{"formula": "RuBaTl2F8", "sg": "#10", "xc": "hybrid DFT (HSE06)", "calculated least direct gap [eV]": 2.65}
{"formula": "Zr6O", "sg": "#163", "xc": "DFT (r2SCAN)", "field gradient Vzz (Zr) [×10²¹ V/m²]": -5.06, "field gradient's asymmetry (Zr)": 0.79, "quadrupole coupling size (Zr) [MHz]": 21.5, "highest NQR line (Zr) [MHz]": 5.90, "field gradient Vzz (O) [×10²¹ V/m²]": -0.22, "field gradient's asymmetry (O)": 0.00}
{"formula": "RuHfC", "sg": "#189", "xc": "DFT (r2SCAN)", "electrons per atom (filled shells, Hf 5d)": 2.9, "band centre from the Fermi level (filled shells, Hf 5d) [eV]": -3.97, "electrons per atom (filled shells, Ru 4d)": 7.1, "band centre from the Fermi level (filled shells, Ru 4d) [eV]": -3.54, "electrons per atom (filled shells, C 2p)": 3.3, "band centre from the Fermi level (filled shells, C 2p) [eV]": -4.71}
{"formula": "weissbergite (TlSbS2)", "sg": "#2", "xc": "DFT (r2SCAN)", "volume [Å³ per atom]": 28, "experiment": "volume 26.66 Å³/atom (diffraction)"}
{"formula": "SrCoTaO5", "sg": "C2/c", "xc": "r2SCAN+U shifted to the HSE06 gap", "onset of direct absorption at 1 per μm [eV]": 2.98, "calculated onset above band gap [eV]": 0.08, "onset of direct absorption at 10 per μm [eV]": 3.61, "direct absorption at 589 nm [per μm]": 0.00, "efficiency of an ideal solar cell 0.5 μm thick by direct absorption [%]": 4.1}
{"formula": "SrCa4Pd", "sg": "Immm", "xc": "DFT (r2SCAN)", "mean Bader charge (Sr) [e]": 0.70, "mean Bader charge (Ca) [e]": 0.62, "mean Bader charge (Pd) [e]": -3.18}
{"formula": "CuK6Si2O8", "sg": "#2", "xc": "DFT (r2SCAN)", "bulk modulus [GPa]": 42}
{"formula": "ScBe3Zn3Mg2LiSe10", "sg": "#6", "case": "ion: Mn2+", "xc": "a hybrid's calculation of manganese's light (HSE06 ΔSCF on r2SCAN+U's structure, scaled to measurement)", "energy of Mn²⁺'s emission [eV]": 1.76}